Formula & Symmetry & System & Method & Remark & Result & experiment \\
\hline
Ge1 H1 La1 Mg1 & No. 129 & temperature: 300 & PET-OMat, anharmonic (SCPH), at 300 K, on a structure that the potential relaxed and DFT didn't & - & volume at 300 K by SCPH in a learned potential 19.37 Å³ per atom; vibrational entropy at 300 K by SCPH in a learned potential 108.4 J/(mol K) & - \\
rock-salt InTe & - & - & PBEsol, quasi-harmonic to first order, at constant pressure & - & heat capacity at constant pressure at 300 K by PBEsol 51.6 J/(mol K) & InTe (I4/mcm): heat capacity 50.68 J/(mol K) (298.15 K, adiabatic calorimetry) \\
Ni1 Sc1 & No. 221 & under 8 GPa & DFT (PBEsol) & - & mean linear thermal expansion coefficient at 300 K 8.796 10⁻⁶/K; mean Grüneisen parameter at 300 K 1.445; heat capacity at constant pressure at 300 K 48.12 J/(mol K); entropy at 298.15 K 64.86 J/(mol K) & - \\
H1 K1 & No. 225 & - & DFT (PBEsol) & doubtful & mean linear thermal expansion coefficient at 300 K 34.18 10⁻⁶/K; mean Grüneisen parameter at 300 K 1.099; heat capacity at constant pressure at 300 K 38.76 J/(mol K); entropy at 298.15 K 49.74 J/(mol K) & linear thermal expansion coefficient 31.9 10⁻⁶/K (295 to 543 K, in situ synchrotron powder XRD), heat capacity 37.91 J/(mol K) (B1, 298 K) \\